SrPtO3 (No. 63), hole carriers; HSE06 with spin–orbit coupling; peak relaxation-time-normalized power factor at 300 K 28 ×10¹⁰ W/(m K² s); peak relaxation-time-normalized power factor at 600 K 41 ×10¹⁰ W/(m K² s); peak relaxation-time-normalized power factor at 900 K 45 ×10¹⁰ W/(m K² s)
EuBi2O4Br (P4/mmm), (001) surface, ending in half a plane of Br over Bi; r2SCAN; outward relaxation of surface Br atoms relative to the slab center -0.27 angstrom
tetragonal YSi2(103) deposited on orthorhombic V2MoO8(100); r2SCAN+rVV10 (remark: this method failed a lab check: work of separation); work of separation per unit area 1.64 J m-2
CeMg (No. 123); r2SCAN; number of 5d electrons per cerium atom in filled states 2.7; occupied Ce 5d band centre relative to E_F -1.12 eV; number of 4f electrons per cerium atom in filled states 1.1; occupied Ce 4f band centre relative to E_F -0.47 eV
2H delafossite YCuO2, point defect C_O; r2SCAN with HSE06 band edges (remark: further charges may be stable); zero-phonon line for hole capture in charge state -1 2.20 eV; Franck–Condon shift for hole capture at charge -1 0.51 eV; ⟨ħω⟩ (h⁺ capture, initial q = -1) 51 meV; lower-bound Huang-Rhys factor for capture of a hole by the defect with charge -1 9.9; classical nonradiative hole-trapping barrier (defect charge -1 before capture) 1.41 eV; peak photon energy emitted if hole capture by the -1 charge state is radiative 1.69 eV
Ba3(BO3)As (P63/mmc), As on O's site; HSE06 (remark: further charges may be stable); (2+/+) charge transition level above the VBM 0.04 eV; (2+/+) charge transition level below the CBM 2.26 eV; (+/−) charge transition level above the VBM 0.96 eV; (+/−) charge transition level below the CBM 1.34 eV
LiInSi2O6 clinopyroxene, hole carriers; HSE06 with spin–orbit coupling; Seebeck coefficient α for a doping density of 1e+18/cm³ at 300 K 727 uV/K; Seebeck coefficient α for a doping density of 1e+19/cm³ at 300 K 529 uV/K; Seebeck coefficient α for a doping density of 1e+20/cm³ at 300 K 332 uV/K; Seebeck coefficient α for a doping density of 1e+21/cm³ at 300 K 144 uV/K
Zr7Co3 (No. 186); r2SCAN; ΔE_f -0.2 eV atom⁻¹
WGe2 (No. 139); SevenNet-l3i5 (machine-learned potential); lowest zone-centre optic mode frequency (negative when imaginary) 121.8 cm⁻¹
Gd4CoCl5 (No. 12); r2SCAN+rVV10; VB1–VB2 splitting in the spin channel of the VBM 0.39 eV
szmikite (MnSO4·H2O); HSE06; calculated lowest direct bandgap 5.70 eV
Tc2N (No. 194); r2SCAN; density of states at the Fermi energy 0.46 per eV per atom
LuCoNiAs2 (No. 129); PBEsol+DMFT; calculated VBM–CBM gap 0.0 eV
Mg2NiCu4Zn (No. 123); r2SCAN; ρλ figure of merit along the worst transport axis 9.19 ×10⁻¹⁶ Ω m²
Hg2Te2O7 (C2/c); r2SCAN; C11 128 GPa; C12 43.1 GPa; C13 82.4 GPa; C22 171 GPa; C23 44.4 GPa; C33 171 GPa
amorphous Al0.7Ga0.3O1.5 on GaN; r2SCAN with hybrid band edges (remark: a learned potential made the glass); valence band discontinuity ΔE_v (positive if higher in GaN) 1.311 eV
TlTaO3 (No. 221); r2SCAN+rVV10; shear modulus μ 119 GPa; E-modulus 302 GPa
Cu4TiTeSe3 (R3m), temperature: 300; r2SCAN; κ_L along c at 300 K (r2SCAN-BTE) 3.18 W/(m K)
Mn22CuB6 (No. 225); r2SCAN; magnetic moment per atom 0.1 μB/atom
CePt (No. 63), uniaxial strain ∥ [100]: +3.6%; PET-OMat-S (machine-learned potential); V/N 24 Å3/atom; vs lab value: unstrained CePt (Cmcm): volume = 23.78 Å³/atom (diffraction)
ZrMnSi (No. 189); r2SCAN; magnetic moment per atom 0.9 μB/atom
La3Mn2Sn7 (No. 65); r2SCAN; DOS at E_F with SOC 0.42 per eV per atom
SiC (No. 58); a calculation of effective masses (r2SCAN on HSE06's structure, without spin-orbit coupling); depth of the highest opposite-spin valence state below the valence band maximum 0.00 eV
MnPdAuZn (No. 119); r2SCAN with spin–orbit coupling; magnetic anisotropy constant K 3.04 MJ/m³; E_MAE 1.2 meV per magnetic atom
Gd2Zn2SbAsO2 (No. 99), Gd-155 Mossbauer data; r2SCAN; average Mössbauer isomer shift (IS) referenced to a source in a matrix of SmPd3 0.54 mm/s
CuAlGeS4 (I-4), Cu on Al's site, in the growth that favours it most; r2SCAN with HSE06 band edges; defect formation energy at the valence band maximum (q = -2) 3.88 eV; defect formation energy at the valence band maximum (q = -3) 7.12 eV; defect formation energy at the valence band maximum (q = -4) 10.21 eV
film of Tl3Pt on amorphous Al2O3; r2SCAN (remark: a learned potential made the glass); vacuum WF of the gate electrode with the dielectric removed 3.504 eV; work of separation W_sep without relaxation 0.375 J m-2
Cs2PuBr6 (No. 225); r2SCAN+rVV10; V/N 36 Å3/atom
CaLaFeSnO6 (No. 7); r2SCAN+U; Pugh's ratio B/G 2.10; v_l 6.83 km s⁻¹; transverse sound velocity 3.68 km s⁻¹; mean sound speed 4.11 km s⁻¹; Debye temp. 528 K; glass limit of κ_lat 1.5 W/(m K)
Nb3AsS3 (No. 176); r2SCAN (remark: metallic, and in good metals electrons carry most of the heat); Pugh's ratio B/G 1.67; v_l 5.65 km s⁻¹; transverse sound velocity 3.26 km s⁻¹; mean sound speed 3.62 km s⁻¹; Debye temp. 395 K; glass limit of κ_lat 0.91 W/(m K)
CsNa2BO3 (Pmmn), electrons; r2SCAN with spin–orbit coupling; Seebeck coefficient α for a doping density of 1e+18/cm³ at 600 K -477 uV/K; Seebeck coefficient α for a doping density of 1e+19/cm³ at 600 K -282 uV/K; Seebeck coefficient α for a doping density of 1e+20/cm³ at 600 K -112 uV/K
Y2BiPuO8 (No. 65); r2SCAN+U; number of 6d electrons per plutonium atom in filled states 1.4; mean energy of the filled plutonium 6d states measured from the valence band edge -3.20 eV; number of 5f electrons per plutonium atom in filled states 4.7; mean energy of the filled plutonium 5f states measured from the valence band edge -1.49 eV; number of 2p electrons per oxygen atom in filled states 4.8; mean energy of the filled oxygen 2p states measured from the valence band edge -2.05 eV